Task: estimate the HSE06 + SOC result for holes in BiS2 (C2/m).
Answer: S at carrier concentration 1e+18 cm⁻³ and T = 900 K 693 uV/K, S at carrier concentration 1e+19 cm⁻³ and T = 900 K 501 uV/K, S at carrier concentration 1e+20 cm⁻³ and T = 900 K 306 uV/K and S at carrier concentration 1e+21 cm⁻³ and T = 900 K 127 uV/K

Task: estimate the PET-OMat-S (machine-learned potential) result for CrRh6Sn (P4/mmm).
Answer: enthalpy of formation -0.21 eV atom⁻¹

Task: estimate the GGA-PBEsol result for tetragonal CaTa2O6 (calcium tantalum oxide) (P4/mmm).
Answer: Hill-averaged shear modulus G_H 96.02 GPa, Young's modulus (Voigt–Reuss–Hill average) 250.3 GPa, stiffness matrix element C11 449.7 GPa, stiffness matrix element C12 58.07 GPa and stiffness matrix element C13 106.9 GPa

Q: What does r²SCAN give for the (001) surface of orthorhombic LaRhPd intermetallic (Imma) (terminated by a half layer of Rh, with La beneath)?
A: The change in distance of the outermost Rh atoms from the slab midplane on relaxation is -0.24 Å.

Q: What does HSE give for monoclinic SmBO3 (C2/c)?
A: The cell volume per atom is 12.8 Å3/atom.
Experiment gives SmBO3 (P1) a volume of 11.80 Å³/atom (diffraction).

Q: What does r²SCAN+rVV10 give for Ag3SnTe3 (R-3)?
A: The main component V_zz of the EFG tensor at Ag is -4.39 ×10²¹ V/m², the asymmetry parameter of the electric field gradient at Ag is 0.88, the main component V_zz of the EFG tensor at Sn is 2.03 ×10²¹ V/m², the asymmetry parameter of the electric field gradient at Sn is 0.00, the main component V_zz of the EFG tensor at Te is -16.4 ×10²¹ V/m² and the asymmetry parameter of the electric field gradient at Te is 0.86.

Task: estimate the GGA-PBEsol result for monoclinic BaSr2SnN (barium strontium tin nitride) (P2/m).
Answer: density of states N(E) averaged over approximately E_F ± 0.4 eV 0.892 states/eV per atom

Q: What does r²SCAN give for monoclinic Sr4Pd2Ag intermetallic (Cm)?
A: The intraband plasma frequency is 2.56 eV, the square root of the mean-square Fermi velocity is 4.61 ×10⁵ m/s, the ρ_0 × λ is 37.3 ×10⁻¹⁶ Ω m², the ω_p,min is 2.09 eV, the maximum Drude plasma frequency is 2.98 eV and the product of bulk resistivity and mean free path (ρ_0λ) along the optimal axis is 28.8 ×10⁻¹⁶ Ω m².